Simulation summary

PBEsol run on Hg3MgSe2Te2 (P3m1, trigonal) finished: enthalpy of formation = -0.32 eV atom⁻¹
r2SCAN run on Y-Ni-Zn compound Y3Ni2Zn4 (C2/m, monoclinic) finished: enthalpy of formation = -0.40 eV atom⁻¹
r2SCAN+rVV10 run on γ-InSe (R3m, rhombohedral) finished: enthalpy of formation = -0.65 eV atom⁻¹ [observed: formation enthalpy = -118 kJ/mol (powder, 298 K, standard enthalpy from Barin's thermochemical tables)]
r2SCAN+U run on potassium iron platinum oxide (KFePtO4) (P2/c, monoclinic) finished: enthalpy of formation = -1.39 eV atom⁻¹
r2SCAN run on Ni-Rh-Zn compound Ni3RhZn4 (Pmmm, orthorhombic) finished: enthalpy of formation = -0.31 eV atom⁻¹
PBEsol run on TaWMo2Si8 (Pmmm) finished: enthalpy of formation = -0.54 eV atom⁻¹
r2SCAN+SOC run on Zr-Zn-Al compound Zr5Zn2Al (I4/mmm, tetragonal) (remark: doubtful: it includes the strain energy of another functional's geometry) finished: enthalpy of formation = -0.30 eV atom⁻¹
LAK run on Hf-Co-Pt compound HfCo4Pt (F-43m, cubic) (remark: doubtful: it includes the strain energy of another functional's geometry) finished: enthalpy of formation = -0.32 eV atom⁻¹
r2SCAN run on LuHPo (P-6m2) finished: enthalpy of formation = -0.94 eV atom⁻¹
r2SCAN+rVV10 run on Cl4ORh4S3 (P3m1, trigonal) finished: enthalpy of formation = -0.78 eV atom⁻¹
r2SCAN+rVV10 run on Ge13Sb13Te32 (P1, triclinic) finished: enthalpy of formation = -0.04 eV atom⁻¹
r2SCAN+rVV10 run on cesium sodium gadolinium hydride (Cs2NaGdH6) (Fm-3m, cubic) finished: enthalpy of formation = -0.37 eV atom⁻¹
rVV10 run on ceria (CeO2) (Fm-3m, cubic) finished: enthalpy of formation = -3.67 eV atom⁻¹ [observed: formation enthalpy = -1089 kJ/mol (fluorite, 298 K)]
r2SCAN run on Al6As4GaP3 (R3m, rhombohedral) finished: enthalpy of formation = -0.65 eV atom⁻¹
r2SCAN run on zinc hafnium oxide (ZnHfO3) (R3c, rhombohedral) finished: enthalpy of formation = -2.88 eV atom⁻¹
r2SCAN run on Pd5In2Sb (I4/mmm) finished: enthalpy of formation = -0.46 eV atom⁻¹
r2SCAN+U run on zinc cobalt molybdenum oxide (Zn11CoMo12O48) (C2, monoclinic) finished: enthalpy of formation = -1.82 eV atom⁻¹
r2SCAN run on RuSi0.233Al0.767 (Pm-3m), random alloy finished: enthalpy of formation = -0.75 eV atom⁻¹
BLYP run on TlGaCl3F3 (P1) finished: enthalpy of formation = -1.50 eV atom⁻¹
PET-OMat-S (machine-learned potential) run on CaP (P-6m2) finished: enthalpy of formation = -1.07 eV atom⁻¹
r2SCAN run on rubidium chromium oxide (RbCr3O8) (P-3, trigonal) finished: enthalpy of formation = -2.06 eV atom⁻¹
r2SCAN run on hafnium palladium zinc germanide (Hf2PdZnGe2) (Pmc2_1, orthorhombic) finished: enthalpy of formation = -0.62 eV atom⁻¹
r2SCAN run on Mn-Co-Ga compound MnCoGa2 (Pnma, orthorhombic) finished: enthalpy of formation = -0.14 eV atom⁻¹
r2SCAN+rVV10 run on calcium mercury antimonide (Ca2HgSb) (Amm2, orthorhombic) finished: enthalpy of formation = -0.93 eV atom⁻¹
optB88-vdW run on BiCs4O5Sb (Cm, monoclinic) finished: enthalpy of formation = -1.66 eV atom⁻¹
r2SCAN run on Ta (P6/mmm, hexagonal) finished: enthalpy of formation = 0.11 eV atom⁻¹
MACE-MPA-0 (machine-learned potential) run on indium niobium oxide (In3NbO4) (Imm2, orthorhombic) finished: enthalpy of formation = -1.61 eV atom⁻¹
r2SCAN run on Ni-Pd compound Ni5Pd3 (P4/mmm, tetragonal) finished: enthalpy of formation = 0.04 eV atom⁻¹
MS0 run on CY2 electride (R-3m, rhombohedral) finished: enthalpy of formation = -0.38 eV atom⁻¹
PET-OMat-S (machine-learned potential) run on Ni-Cu compound Ni2Cu7 (P-31m, trigonal) finished: enthalpy of formation = 0.00 eV atom⁻¹
r2SCAN run on rubidium yttrium hafnium oxide (RbYHf2O6) (P2_1/c, monoclinic) finished: enthalpy of formation = -3.50 eV atom⁻¹
SG4 run on Ba3Ge2Se8Sr (Pm, monoclinic) finished: enthalpy of formation = -1.33 eV atom⁻¹